MoGa2 [Cmcm, No. 63] by r²SCAN => volume 15 Å³/atom
Sc2Se3 [R-3m, No. 166] by r²SCAN+rVV10 => volume 24 Å³/atom
HfTaGa [P4/nmm, No. 129] by GGA-PBEsol => volume 18 Å³/atom
YAu2Ge2 [I4/mmm, No. 139], at 3 GPa by r²SCAN => volume 19 Å³/atom
TaTi3C2 [P-3m1] by GGA-PBEsol => volume 13 Å³/atom
Ba2IrO4 [I4/mmm], +2% biaxial strain in the (001) plane by r²SCAN+SOC => volume 16 Å³/atom
Sr2AlIn3 [Cm, No. 8] by r²SCAN => volume 29 Å³/atom
Mg3ZnGa3 [C2/m, No. 12] by GGA-PBEsol => volume 19 Å³/atom
magnetite (Fe3O4) [Fd-3m] by r²SCAN => volume 10 Å³/atom [experiment: volume 10.60 Å³/atom (298 K, diffraction)]
Hf3Zn2 [P4/mmm, No. 123] by r²SCAN => volume 19 Å³/atom
La8Bi3Te4Se [R-3m, No. 166] by r²SCAN+rVV10 => volume 34 Å³/atom
WMoO4 [R3m, No. 160] by LDA => volume 11 Å³/atom
Ba2La2Cu2Se3S3 [Pm, No. 6], +3% biaxial strain parallel to (001) by HSE => volume 29 Å³/atom
TaCr7 [I4/mmm, No. 139] by r²SCAN+rVV10 => volume 12 Å³/atom
Cd4(NO3)F7 [Pcca, No. 54] by HSE06+D3 => volume 13 Å³/atom
Ru9Ni [P-6m2, No. 187] by r²SCAN => volume 13 Å³/atom